DFT results

Al2 As1 Ga2 N3 (P3m1) / r2SCAN meta-GGA / a: 3.318 Å / lattice constant c: 11.11 Å / crystallographic density D_x: 4.864 g cm⁻³ / nearest-neighbor distance averaged over all atoms: 1.994 Å / shortest As–X distance (X in the first shell): 2.295 Å / distance from As to its farthest first-shell neighbor: 2.476 Å
Cr1 Hf2 Zn1 (P4/mmm) / r2SCAN meta-GGA / a: 3.259 Å / lattice constant c: 6.481 Å / crystallographic density D_x: 11.45 g cm⁻³ / nearest-neighbor distance averaged over all atoms: 2.786 Å / mean nearest-neighbour (NN) distance of zinc for a coordination number of 14: 3.042 Å
Fe1 O4 Ta1 (I-4m2), -2.4% biaxial strain in the (001) plane / HSE06 hybrid DFT / a: 5.318 Å / b-axis length: 5.318 Å / lattice constant c: 10.32 Å / crystallographic density D_x: 6.845 g cm⁻³ / nearest-neighbor distance averaged over all atoms: 1.947 Å / shortest Ta–X distance (X in the first shell): 1.929 Å
Ni12 Sb3 Zn1 (P4/mmm), Ag_Ni center (site 3 of 5), 8.33% Ag / r2SCAN meta-GGA / a: 3.800 Å / lattice constant c: 14.05 Å / avg. dopant–NN distance (12 neighbors): 2.698 Å / change in cell volume per atom: 4.338 %
Ag2 Si2 Zn1 (C2/m) / r2SCAN meta-GGA / a: 5.500 Å / b-axis length: 7.120 Å / lattice constant c: 4.713 Å / crystallographic density D_x: 6.249 g cm⁻³ / nearest-neighbor distance averaged over all atoms: 2.473 Å / cell angle beta (conventional cell): 103.8 °
Heusler Ni2TiIn / r2SCAN0 / a: 6.032 Å; vs lab value: a = 6.098 Å (X-ray diffraction)
ordered Sn0.125Si0.875 (P2/m) / r2SCAN meta-GGA / a: 6.850 Å / b-axis length: 3.944 Å / lattice constant c: 13.08 Å
Ga1 Pd2 Y1 (Pnma) / r2SCAN meta-GGA / a: 7.399 Å / b-axis length: 7.067 Å / lattice constant c: 5.571 Å / crystallographic density D_x: 8.470 g cm⁻³ / nearest-neighbor distance averaged over all atoms: 2.645 Å / minimum nearest-neighbour distance: 2.529 Å
C13H10N4Te5 (C2), +0.75% biaxial strain in the (010) plane / HSE06+D3 / a: 19.61 Å / b-axis length: 6.727 Å / lattice constant c: 7.978 Å / crystallographic density D_x: 2.912 g cm⁻³ / nearest-neighbor distance averaged over all atoms: 1.295 Å / shortest C–X distance (X in the first shell): 1.082 Å
Co2 Nb1 Ni1 Si5 (P3m1), +1% uniaxial strain along [1-100] / r2SCAN meta-GGA / a: 3.854 Å / lattice constant c: 9.501 Å / crystallographic density D_x: 5.606 g cm⁻³ / nearest-neighbor distance averaged over all atoms: 2.316 Å / shortest Si–X distance (X in the first shell): 2.274 Å / distance from Si to its farthest first-shell neighbor: 2.798 Å
Mo3 Ti1 (Immm) / r2SCAN meta-GGA / a: 3.160 Å / b-axis length: 4.424 Å / lattice constant c: 8.936 Å / crystallographic density D_x: 8.925 g cm⁻³ / nearest-neighbor distance averaged over all atoms: 2.695 Å
β-BeO, -2% uniaxial strain along [110] / HSE06 hybrid DFT / a: 4.559 Å / lattice constant c: 2.689 Å / crystallographic density D_x: 2.973 g cm⁻³ / nearest-neighbor distance averaged over all atoms: 1.609 Å / shortest Be–X distance (X in the first shell): 1.603 Å / distance from Be to its farthest first-shell neighbor: 1.657 Å; vs lab value: unstrained BeO (β, P42/mnm): a = 4.75, c = 2.74 Å; unstrained BeO (β, tetragonal, P42/mnm): density = 2.69 g/cm³ (theoretical density, high-temperature phase)
Pt2 Se10 Sn2 Ta1 (C2/m) / r2SCAN+D3(BJ) / a: 32.03 Å / b-axis length: 3.744 Å / lattice constant c: 5.948 Å / crystallographic density D_x: 7.442 g cm⁻³ / nearest-neighbor distance averaged over all atoms: 2.571 Å / cell angle beta (conventional cell): 90.48 °
As1 Mn1 Pd5 (P4/mmm) / DFT (PBEsol) (remark: not the ground state) / a: 3.933 Å / lattice constant c: 6.865 Å / crystallographic density D_x: 10.35 g cm⁻³ / nearest-neighbor distance averaged over all atoms: 2.556 Å / shortest Pd–X distance (X in the first shell): 2.478 Å / distance from Pd to its farthest first-shell neighbor: 3.016 Å
Ga1 Ti2 (I4/mmm) / r2SCAN meta-GGA / a: 3.186 Å / lattice constant c: 9.556 Å
ordered Sn0.375Ge0.25Si0.375 (P3m1) / r2SCAN meta-GGA / a: 4.147 Å / lattice constant c: 13.95 Å / crystallographic density D_x: 4.681 g cm⁻³ / nearest-neighbor distance averaged over all atoms: 2.513 Å / shortest Ge–X distance (X in the first shell): 2.428 Å / distance from Ge to its farthest first-shell neighbor: 2.671 Å